DFT results

CdCs₂H₄ in #62 by r²SCAN => Cs 5p orbital occupancy per atom 6.0, VBM-referenced center of mass of the occupied Cs 5p partial DOS -7.55 eV, Cd 4d orbital occupancy per atom 10, VBM-referenced center of mass of the occupied Cd 4d partial DOS -6.57 eV, H 1s orbital occupancy per atom 1.6, VBM-referenced center of mass of the occupied H 1s partial DOS -0.89 eV
Ba₃O₈PV in #160 by r2SCAN+U => formation energy from the elements -3.15 eV/atom
alpha-PbO2-type germania in #60 by HSE06, of the electrons alone, at long wavelengths => Δn 0.046, refractive index 1.981; vs expt.: GeO2 (amorphous): refractive index 1.607 (at 589 nm); GeO2 (hexagonal, P3121): size of the birefringence 0.04
BaBiPd₂ in #59 by r2SCAN+rVV10 => Pd NQCC (absolute value) 190 MHz, highest Pd NQR frequency 56.6 MHz, EFG tensor eigenvalue V_zz for Bi -22.1 ×10²¹ V/m², EFG asymmetry parameter η at the Bi site 0.31, Bi NQCC (absolute value) 225 MHz, highest Bi NQR frequency 37.2 MHz
Cu₄Si₄Y₂Zr in #71 by r²SCAN => EFG tensor eigenvalue V_zz for Y 2.44 ×10²¹ V/m², EFG asymmetry parameter η at the Y site 0.35, EFG tensor eigenvalue V_zz for Zr 4.27 ×10²¹ V/m², EFG asymmetry parameter η at the Zr site 0.70, Zr NQCC (absolute value) 18.2 MHz, highest Zr NQR frequency 5.06 MHz
V3Ir on diamond(110) by r2SCAN with HSE06 band edges (remark: this method failed its lab check) => n-type Schottky barrier 4.13 eV, p-type Schottky barrier 1.17 eV
Hf₂Sn in #139 by PBEsol => near-Fermi-level density of states (DOS, window half-width ≈ 0.2 eV) 0.507 states/eV per atom, ⟨v_F⟩ 3.368 10⁵ m/s, G_Hill 48.60 GPa, Hill-averaged Young's modulus 128.6 GPa, stiffness matrix element C11 152.3 GPa, stiffness matrix element C12 131.7 GPa
ZrZn in Pnma by r²SCAN => average volume per atom 18.6 Å³ per atom; vs expt.: ZrZn (Pm-3m): volume 18.56 Å³/atom (diffraction)